Simulation summary

When Ag3In(PO4)2 in C2/m is calculated with GW (G0W0@r²SCAN), the computed VBM–CBM gap is 3.56 eV.
We ran LAK on RuNiMgGa in F-43m and found that its N(E) within ~0.2 eV of EF is 0.372 states/eV per atom and its ⟨vF⟩ is 6.118 10⁵ m/s.
When EuGa2Se2S2 in Cccm is calculated with r²SCAN+rVV10, the electron effective mass me* along the c direction is 0.35 m_0, the conduction-band effective mass along a is 0.37 m_0 and the me* along b is 0.66 m_0.
When CaCuP in P-6m2 is calculated with DFT (r2SCAN), the shortest Cu–P distance is 2.29 angstrom and the shortest Ca–Cu distance is 3.07 angstrom.
We ran hybrid DFT (HSE06) on BaMgPt2In in I-4m2 (in the unit cell of BaMgPt2Al) and found that its N(E) within ~0.2 eV of EF is 0.380 states/eV per atom.
When InGaAl2N4 in P-42m (+2.4% biaxial strain in the (110) plane) is calculated with hybrid DFT (HSE06), the computed lowest direct band-gap energy E_dir is 2.735 eV.
When holes in As2TeSe2 in R-3m is calculated with HSE06 with spin–orbit coupling, the thermoelectric power at 600 K and a carrier density of 1e+18 cm⁻³ is 367 μV/K, the thermoelectric power at 600 K and a carrier density of 1e+19 cm⁻³ is 428 μV/K, the thermoelectric power at 600 K and a carrier density of 1e+20 cm⁻³ is 243 μV/K and the thermoelectric power at 600 K and a carrier density of 1e+21 cm⁻³ is 98 μV/K.
We ran r²SCAN+rVV10 on CsAgYBr5 in C2/c and found that its Br 4p-band center vs. VBM (occupied states) is -1.93 eV.
When Kr in P63/mmc (uniaxial strain ∥ [1-100]: +1%) is calculated with DFT (r2SCAN), the electron band mass is 0.53 m_0. Experiment gives unstrained Kr (solid, Fm-3m) an electron mass of 0.5 m_e (from Wannier series of methyl iodide impurity, impurity absorption spectra).
We ran DFT (r2SCAN) on Cu6SnWSe8 in F-43m and found that its maximum thickness-shear-mode (TSM) coupling coefficient k² is 0.0 %, its maximum e31,f of a clamped film is 0.03 C/m2 and its maximum piezoelectric energy-harvesting figure of merit (FOM) is 0 GPa.
When Y6Rh2Ge in Immm is calculated with DFT (r2SCAN), the imaginary part of the interband dielectric function at 0.5 eV is 62, the imaginary part of the interband dielectric function at 0.75 eV is 42, the imaginary part of the interband dielectric function at 1 eV is 36, the imaginary part of the interband dielectric function at 1.25 eV is 26, the imaginary part of the interband dielectric function at 1.5 eV is 23 and the imaginary part of the interband dielectric function at 2 eV is 19.
We ran DFT (PBEsol) on HgTe in F-43m (at 2 GPa) and found that its arithmetic mean of the Voigt and Reuss shear moduli is 13.42 GPa, its Young's modulus E in the Hill approximation is 37.07 GPa, its elastic constant C11 is 61.64 GPa, its elastic constant C12 is 47.06 GPa, its elastic constant C44 is 20.18 GPa and its Poisson's ratio from the Hill-averaged bulk and shear moduli is 0.381. Measurements on HgTe (F-43m) at ambient pressure find a shear modulus of 14.7 GPa, a Young's modulus of 39.4 GPa (290 K, Hill average from single-crystal stiffnesses), a C11 of 54.1 GPa (300 K), a C12 of 36.76 GPa (single crystal, 290 K, ultrasonic) and a Poisson's ratio of 0.344 (isotropic average of measured elastic constants). Measurements on HgTe (zincblende, F-43m) at ambient pressure find a C44 of 20.5 GPa (300 K).
We ran DFT (r2SCAN) on La2Pr2O4Se3 in Amm2 and found that its a-axis hole mass mh,a is 0.22 m_0, its hole mass along the b-axis is 1.2 m_0 and its mh* (∥ c) is 7.8 m_0.
We ran hybrid DFT (HSE06) on Pt2Pd2Ni2AlGa in Pmmm (2:2 superlattice) (remark: doubtful: the cell isn't fully relaxed) and found that its heat of formation is -0.73 eV atom⁻¹.
When Zr4Al11Ge in Pmmm is calculated with DFT (r2SCAN), the volume-normalized absorption cross section of a small nanosphere in water (400–700 nm) is 11 μm²/μm³ and the volume-normalized absorption cross section of a small nanosphere in water (700–1350 nm) is 4.4 μm²/μm³.
We ran DFT (PBE) on BaTi4O9 in Pmmn and found that its heat of formation is -3.08 eV atom⁻¹.
When Rh2AuGe in P4/mmm (on the lattice of Rh2CuGe) is calculated with DFT (r2SCAN), the min. optical phonon freq. at Γ (imag. as negative) is 38.26 cm-1.
When CsTiBr4 in C2/c is calculated with r²SCAN+U+rVV10, the computed smallest direct gap is 2.05 eV.
When K4NaCuO2Se in P4/mmm is calculated with r²SCAN+rVV10, the mh* (ab plane) is 3.9 m_0.
We ran r²SCAN+rVV10 on Tl5PuTe4 in C2/m and found that its computed smallest direct gap is 0.62 eV and its computed band-gap energy (incl. SOC) is 0.24 eV.
We ran r²SCAN+rVV10 on C13H11NO in P-1 and found that its mean net atomic charge of C from Bader analysis is 0.11 e, its mean net atomic charge of H from Bader analysis is 0.10 e, its mean net atomic charge of O from Bader analysis is -1.24 e and its mean net atomic charge of N from Bader analysis is -1.32 e.
When δ-Ni2Al3 is calculated with DFT (r2SCAN), the average linear thermal expansion coefficient at 300 K is 9.8 ×10⁻⁶ K⁻¹, the average linear CTE (300–1000 K) is 10.8 ×10⁻⁶ K⁻¹, the coefficient of thermal expansion at 300 K in the full quasiharmonic approximation is 10.2 ×10⁻⁶ K⁻¹, the mean Gruneisen coefficient γ(300 K) is 1.54, the (∂P/∂T)_V at 300 K is 4.1 MPa/K and the zero-point volume expansion is 0.63 % of volume.
We ran r²SCAN+rVV10 on CaIr4Bi12 in Im-3 and found that its principal EFG component Vzz at the Ca site is 0.00 ×10²¹ V/m², its principal EFG component Vzz at the Bi site is -31.6 ×10²¹ V/m², its Bi quadrupolar asymmetry parameter ηQ is 0.37, its Bi quadrupolar coupling magnitude is 322 MHz and its highest Bi NQR frequency is 53.1 MHz.
When C8H9NO4S in P-1 is calculated with r²SCAN+rVV10 shifted to the HSE06 gap, the n(589 nm) at 39° from c is 1.51, the index of refraction at 589 nm along a principal axis tilted 42° from a is 1.88 and the real part of the refractive index at 589 nm with the electric field 15° off the b axis is 1.92.
When Ag8Sb5As3S16 in P1 is calculated with DFT (r2SCAN), the C45 is 0.0 GPa, the C46 is -0.2 GPa and the C56 is -2.0 GPa.
When BeCdSi2P4 in I-4 (temperature: 600 K) is calculated with DFT (r2SCAN), the lattice thermal conductivity (kL) is 8.8 W m⁻¹ K⁻¹, the isotopically pure κph is 9.0 W m⁻¹ K⁻¹, the lattice contribution to the thermal conductivity with 100 nm grains is 4.7 W m⁻¹ K⁻¹, the phonon thermal diffusivity is 4.3 mm²/s, the constant-volume volumetric heat capacity ρc_v is 2.07 MJ/(m³ K) and the heat-capacity-weighted anharmonic phonon linewidth as a percentage of frequency is 1.1.
We ran DFT (r2SCAN) on Hf3In in Pm-3m and found that its principal EFG component Vzz at the Hf site is -14.9 ×10²¹ V/m², its Hf quadrupolar asymmetry parameter ηQ is 0.00, its Hf quadrupolar coupling magnitude is 1215 MHz, its highest Hf NQR frequency is 260 MHz and its principal EFG component Vzz at the In site is 0.00 ×10²¹ V/m².
When SrGaZr2N4 in Cmcm is calculated with DFT (r2SCAN), the nitrogen 2p occupation number per atom is 4.3 and the barycentre of the filled part of the N 2p band referenced to the Fermi energy is -4.75 eV.
When BaSn4 in I4/mmm is calculated with DFT (r2SCAN), the CIELAB lightness L* is 83, the CIELAB a* is -3, the b* is -2 and the chroma C* is 3.
When MoNi2Cu in Pmmm is calculated with DFT (r2SCAN), the volumetric mass density is 9.65 g/cm^3, the formation energy with respect to competing phases is 41 meV/atom, the atomization energy per atom is 4.70 eV atom⁻¹ and the total DOS at the Fermi energy is 0.67 per eV per atom.
We ran r²SCAN+rVV10 with HSE06 band edges on tetragonal Zr9S2(101)/trigonal GeO2(10-10) (remark: this method failed a lab check: a barrier's change between two metals on one substrate) and found that its barrier height ΦBn is 0.39 eV and its barrier height ΦBp is 5.04 eV.
We ran DFT (r2SCAN) on PdSe in P42/mmc and found that its C11 is 120 GPa, its C12 is 44.9 GPa, its C13 is 89.5 GPa, its C33 is 195 GPa, its C44 is 7.9 GPa and its C66 is 4.7 GPa.